Computed values

crystal; symmetry; system; method; volume [Å³ per atom]; experiment
orthorhombic Ag2CdSiSe4; Pmn21; -; r²SCAN; 25.7; -
RuSi2O6; P42/mnm; -; r²SCAN; 8.7; -
PtAu2O5; P21/m; -; r²SCAN; 13.5; -
AgGe5Te6; C2/m; -; r2SCAN+rVV10; 25.6; -
monoclinic K2AgMnBr6; C2/m; spins alternating (010) planes; GGA-PBEsol; 28.8; -
AuCuZn2; Pmmn; -; HSE; 14.6; AuCuZn2 (Fm-3m): volume 14.38 Å³/atom (diffraction)
Mn2Ni3Pt3; Pmmm; -; r²SCAN; 13.2; -
tetragonal BaMn2Sb2; I4/mmm; -; r2SCAN+rVV10; 27.6; -
tetragonal SrCuAl2Si; I4mm; -; r²SCAN; 19.0; -
trigonal Pt2Co5Ni3; P3m1; -; PET-OMat-S (machine-learned potential); 12.1; -
ZnHfO3; R3c; -; CAM-B3LYP; 11.6; -
tetragonal MgGa6Al; P4/mmm; at 7.5 GPa; r²SCAN; 15.8; -
spinel cadmium indium oxide; Fd-3m; at 8 GPa; HSE; 13.3; CdIn2O4 (Fd-3m) at ambient pressure: volume 13.75 Å³/atom (diffraction)
monoclinic La6PtSe5; C2/m; -; r2SCAN+rVV10; 28.2; -
orthorhombic Li2MgTeSe4; Imma; -; r²SCAN; 21.6; -
orthorhombic TiSi3C4; Amm2; -1% biaxial strain in the (001) plane; mBEEF; 10.8; -